B5AsN4 (P1) by r²SCAN+rVV10 => theoretical band gap 1.0 eV
tetragonal TiSiO4 (I41/a) by HISS => theoretical band gap 5.0 eV
TaMoCo2 (Cmmm) by DFT-r2SCAN => theoretical band gap 0.0 eV
monoclinic BaAgInSe3 (P21/m) by DFT-HSE06 => theoretical band gap 1.3 eV
CeAlGeO (P4/nmm) by DFT-HSE06 => theoretical band gap 0.0 eV
TlPTeO5 (P-1) by DFT-HSE06 => theoretical band gap 4.7 eV
cubic perovskite CsMgCl3 by r²SCAN+rVV10 => theoretical band gap 5.0 eV; vs experiment: CsMgCl3 (P63/mmc): band gap = 8.5 eV
hexagonal KSnAs (P63mc), under biaxial strain of +2% in the (10-10) plane by DFT-PBEsol => theoretical band gap 0.4 eV; vs experiment: unstrained KSnAs (P63mc): optical gap = 0.65 eV (from a Tauc plot for an indirect gap, at an unstated temperature, by diffuse reflectance)
Sr2Bi2O7 (Imma) by DFT-HSE06 => theoretical band gap 1.7 eV
Ba3Pd3In (Cmcm) by DFT-r2SCAN => theoretical band gap 0.0 eV
cubic NaMgRhH6 (F-43m) by DFT-HSE06 => theoretical band gap 4.0 eV
monoclinic CsK3Au2Sb2 (Pm) by MGGAC => theoretical band gap 1.3 eV